Computed values

## ScBeAlSi2 in P3m1
r2SCAN meta-GGA results
intrinsic resistivity at 300 K: 26.2 uOhm cm

## Mn7CrO12 in C2/c, No. 15
r2SCAN+U results
computed direct gap Eg^dir: 0.12 eV

## Ra4BiAsO in I4mm
r2SCAN meta-GGA results
mass per unit volume: 7.30 g/cm3
energy relative to competing phases: -6 meV/atom
crystal binding energy relative to isolated atoms: 3.55 eV atom⁻¹

## Sc2HfZrSb2 in P-4m2
r2SCAN meta-GGA results
r2SCAN resistivity of a square wire of width 8 nm at 300 K: 52.4 uOhm cm

## half-Heusler YNiSb, at 2 GPa
PET-MAD-S 1.6 (machine-learned potential) results
directionally averaged lattice thermal conductivity κL at 300 K: 8.074 W/(m·K)
directionally averaged lattice thermal conductivity at 300 K without isotope scattering: 8.275 W/(m·K)
measured: YNiSb (F-43m) at ambient pressure: thermal conductivity = 2.3 W/(m K) (300 K, lattice part)

## In2ZrBr6 in Fm-3m, No. 225
HSE06 hybrid DFT results
computed direct gap Eg^dir: 3.54 eV

## WHf2VO8 in Pm, on the lattice of WTi2VO8
DFT (PBEsol) results
computed energy gap: 0.00 eV

## Ni2In-type Mg2Sn
DFT (PBEsol) results
near-Fermi-level density of states (DOS, window half-width ≈ 0.2 eV): 0.343 states/eV per atom

## LaOs2Be2C in P4/mmm, No. 123
r2SCAN meta-GGA results
mass per unit volume: 10.35 g/cm3
crystal binding energy relative to isolated atoms: 6.10 eV atom⁻¹
N(EF): 0.42 per eV per atom

## FeHPO3 in P21, No. 4
r2SCAN+U results
maximum magnetic moment on an individual atom: 3.32 μB
μ0M: 0.00 T
energy gain of the FM state over the most stable alternative spin configuration: -6 meV per magnetic atom

## WMo2B2 in P4/mbm
r2SCAN meta-GGA results
computed energy gap: 0.00 eV

## 4H-ZnS, started as P63mc
DFT (PBEsol) results
shear modulus (VRH average): 34.40 GPa
E_Hill: 90.10 GPa
E − EZB: 1.57 meV/atom
Poisson's ratio (Hill): 0.309
aggregate compressional wave velocity VP: 5.446 km/s
measured: ZnS (phase not stated): Young's modulus = 75 GPa (polycrystal, CVD), Poisson's ratio = 0.29; ZnS (sphalerite, F-43m): longitudinal speed of sound = 5.38 km/s (isotropic polycrystalline average); ZnS (β, F-43m): shear modulus = 31.2 GPa